Crystal	Space group	System	Method	Remark	Result	measured
SnZnCuRu	F-43m	-	DFT-HSE06	doubtful: differences from other cells or methods may come from unequal k-meshes, smearings or other settings	lowest ω_opt(Γ) (< 0 if imaginary) 117.0 1/cm	-
TiSc3Mg2S8	R-3m	-	DFT-r2SCAN	-	theoretical band gap 0.2 eV	-
InPd2Th2	P4/mbm	-	DFT-r2SCAN	-	r.m.s. amplitude of thermal vibration of Th along the c-axis at T = 298 K 0.080 Å; u_rms of Th perpendicular to c at 298 K 0.089 Å; r.m.s. amplitude of thermal vibration of Pd along the c-axis at T = 298 K 0.103 Å; u_rms of Pd perpendicular to c at 298 K 0.099 Å; r.m.s. amplitude of thermal vibration of In along the c-axis at T = 298 K 0.122 Å; u_rms of In perpendicular to c at 298 K 0.093 Å	-
HfCa6O8	Fm-3m	p-type conduction	HSE06 + SOC	-	Seebeck coefficient (1e+18 cm⁻³ doping, 300 K) 739 uV/K; Seebeck coefficient (1e+19 cm⁻³ doping, 300 K) 541 uV/K; Seebeck coefficient (1e+20 cm⁻³ doping, 300 K) 345 uV/K; Seebeck coefficient (1e+21 cm⁻³ doping, 300 K) 163 uV/K	-
Pt3NiY4	Pmm2	-	DFT-r2SCAN	-	worst-axis resistivity scaling figure of merit ρ_0 × λ 27.6 ×10⁻¹⁶ Ω m²	-
MgCu2SiSe3S	Cm	at 300 K	DFT-r2SCAN	-	phonon thermal conductivity along the a axis 4.9 W m⁻¹ K⁻¹; κ_ph ∥ b 4.5 W m⁻¹ K⁻¹; lattice part of the thermal conductivity along c 4.7 W m⁻¹ K⁻¹	-
ordered Zn0.25Hg0.75S0.25Se0.25Te0.5	Cm	-	DFT-PBEsol	-	incompressibility 50 GPa	-
InAl4S7	Pmn21	-	DFT-r2SCAN	-	avg. on-site spring constant k of In 79 N/m; avg. on-site spring constant k of Al 207 N/m; avg. on-site spring constant k of S 153 N/m	-
Ru4YB4	P4_2/n	-	DFT-r2SCAN	-	elastic tensor component C16 6.0 GPa	-
Pd3CoS	R-3c	double counting: fixed, bands: pbesol, kelvin: 600	PBEsol+DMFT at 600 K with a fixed double counting, paramagnetic	-	energy gap from paramagnetic DMFT 0.0 eV; DMFT mass renormalization 2.89; Sommerfeld coefficient γ per formula unit from DMFT 32.7 mJ/(mol K²); maximum persistent local magnetic moment along one axis in the paramagnetic state (DMFT) 1.37 μ_B; largest single-axis instantaneous local moment from dynamical mean-field theory 1.75 μ_B	-
BaBePO4F	Cc	-	DFT-HSE06	-	ε_∞ 2.65; index of refraction (n) 1.63; birefringence Δn 0.002; reflectance in the transparent region below the gap 0.057; clamped-ion polarisability 8.43 Å³ per formula unit	BaBePO4F (babefphite, I41/amd): refractive index = 1.632 (at 589 nm, along c)
Ni3Ca2Ge	R-3m	-	DFT-HSE06	-	theoretical band gap 0.0 eV	-
Mn2K3O8	R-3m	-	r2SCAN+U	-	density 2.95 g/cm^3	-
AlCuLa2S5	Cmc2_1	-	DFT-r2SCAN	-	peak center of the strongest Raman line 277 1/cm; area % of the strongest Raman peak 10; Raman scattering efficiency S of the strongest mode 230 ×10⁻⁹ per cm per sr; Raman scattering efficiency dS/dΩ summed over all modes 2200 ×10⁻⁹ per cm per sr; orientationally averaged clamped-ion permittivity 7.26	-
Sn5La2Ca	Cmcm	-	DFT-r2SCAN	-	ΔH_f -0.7 eV/atom	-
InRu5Sc4	P4/mmm	-	DFT-r2SCAN	-	incompressibility 157 GPa	-
HfAl3Si	Cmcm	-	DFT-r2SCAN	-	V/N 17 Å³ per atom	-
CuMg2GaSe4	I-42m	holes	HSE06 + SOC	-	maximum power factor per unit relaxation time (PF/τ) at 300 K 11 ×10¹⁰ W/(m K² s); maximum power factor per unit relaxation time (PF/τ) at 600 K 33 ×10¹⁰ W/(m K² s); maximum power factor per unit relaxation time (PF/τ) at 900 K 48 ×10¹⁰ W/(m K² s)	-
calcium silicon nitride	Pbca	hole trapped by its own lattice distortion	DFT-r2SCAN	-	energy gain of the trapped state over the delocalized state 0.26 eV; E_t − E_v 0.74 eV; distortion energy E_dist 0.48 eV	-
ordered BaCuSb0.5As0.5	P-6m2	-	r2SCAN+rVV10	-	plasma frequency 1.16 eV; rms band velocity at the Fermi level 3.45 ×10⁵ m/s; figure of merit ρ_0λ 135 ×10⁻¹⁶ Ω m²; minimum plasma energy ħω_p 0.67 eV; maximum plasma frequency 1.34 eV; ρλ product along the best axis 106 ×10⁻¹⁶ Ω m²	-
Al2Ga7	P-31m	-	DFT-r2SCAN	-	unscreened Drude plasma frequency ħω_p 10.96 eV; first (lowest) plasmon energy 14.10 eV; −Re(ε)/Im(ε) at a wavelength of 633 nm 4.1; total solar absorptance of an opaque surface 6 %; visible light transmittance of a 10 nm film 8 %; width of the hyperbolic frequency range 0.00 eV	-
Ru3VSi2	P4/mmm	-	DFT-r2SCAN	-	V/N 13 Å³ per atom	-
Cs2RbInBi2	Ibam	-	r2SCAN+rVV10	-	ΔH_f -0.5 eV/atom	-
Pd3CeCs2F12	R-3m	-	DFT-r2SCAN	-	effective mass of conduction electrons within the a–b plane 19 m_e	-
CrLi2Cl4	C2/m	-	r2SCAN+U	-	maximum spin moment within an atomic sphere 3.45 μ_B	-
hollandite Ir4KO8	C2/m	recoil-free γ-ray resonance absorption by iridium-193	DFT-r2SCAN	-	⟨δ⟩ relative to Ir metal -1.19 mm/s	-
ScB3N4	Amm2	Imm2 order	HSE06+BSE	-	binding energy E_b of the lowest-energy direct exciton 0.421 eV; lowest bright exciton energy 1.426 eV; energy at which optical absorption first reaches 10 per micrometre 1.335 eV	-
SnBeAg2Te4	I-42m	recoil-free γ-ray resonance absorption by tin-119	r2SCAN+rVV10	-	tin isomer shift referenced to SnO2 or CaSnO3 2.00 mm/s; ΔE_Q(Sn) -0.31 mm/s; electric field gradient V_zz at Sn 3.79 ×10²¹ V/m²; Sn quadrupolar asymmetry parameter η_Q 0.00	-
TaCrLaO6	P-31c	-	r2SCAN+U	-	average on-site plus induced spin moment μ_s per Cr 2 μ_B	-
antifluorite diberyllium carbide	-	-	PBE0	-	V/N 7 Å³ per atom	volume = 6.77 Å³/atom (diffraction)
Al2RuPt	Fm-3m	-	DFT-r2SCAN	-	density 10.73 g/cm^3; mean nearest-neighbor separation 2.601 Å; a 6.007 Å; average distance from the Ru site to its 8 nearest neighbors 2.601 Å	-
Zn2Be2MgS5	R3m	(11-20) surface, 5.5 Å film	N12-SX	doubtful: it includes the strain energy of another functional's geometry	surface energy per unit area 0.5 J/m2	-